Compound	Space group	Case	Method	Remark	Result	measured
PdNiAs	P-62m	-	HSE	-	average DOS within approximately ±0.2 eV of the Fermi level 0.346 states/eV per atom	-
tetragonal BaNi2P4	-	-	LDA (VWN)	-	average DOS within approximately ±0.2 eV of the Fermi level 0.410 states/eV per atom	-
Nb3N2	R-3c	(10-11)-oriented surface, slab thickness = 4.3 Å	r²SCAN	-	average DOS within approximately ±0.2 eV of the Fermi level 0.344 states/eV per atom	-
YGaCu2O2Se2	P4mm	-	SCAN+rVV10	-	average DOS within approximately ±0.2 eV of the Fermi level 0.269 states/eV per atom	-
HfSnSe2Te2	P-3m1	uniaxial strain ∥ [0001]: -2.4%	HSE12s	-	average DOS within approximately ±0.2 eV of the Fermi level 0.115 states/eV per atom	-
La2NiO4	I4/mmm	+1.5% uniaxial strain along [001]	GGA-PBEsol	not the ground state	average DOS within approximately ±0.2 eV of the Fermi level 0.282 states/eV per atom; spin polarisation of the electronic states near the Fermi level -65.16 %; max. atomic spin moment ms 0.310 μB	unstrained La2NiO4 (P42/ncm): ordered moment 1.7 μB (for Ni, roughly)
LaPdPb	P6_3mc	-	optPBE-vdW	-	average DOS within approximately ±0.2 eV of the Fermi level 0.631 states/eV per atom	-
ordered BaPdSi0.5Ge2.5	Amm2	-	optB88-vdW	-	average DOS within approximately ±0.2 eV of the Fermi level 0.384 states/eV per atom	-
Sn5BiSe6	C2/m	(010)-oriented surface, slab thickness = 18.6 Å	HSE12	-	average DOS within approximately ±0.2 eV of the Fermi level 0.235 states/eV per atom	-
MgSnTe2	R-3m	pressurized to 1.5 GPa	r²SCAN	-	average DOS within approximately ±0.2 eV of the Fermi level 0.019 states/eV per atom	-
W2RuNi	P4/mmm	-	GGA-PBEsol	-	average DOS within approximately ±0.2 eV of the Fermi level 0.558 states/eV per atom; avg. Fermi velocity vF 5.095 10⁵ m/s; modulus of rigidity (Hill average) 137.0 GPa; polycrystalline Young's modulus (Hill) 358.1 GPa; elastic constant C11 406.7 GPa; elastic constant C12 303.5 GPa	-
MgAu5Sn	P4/mmm	-	HSE	-	average DOS within approximately ±0.2 eV of the Fermi level 0.317 states/eV per atom	-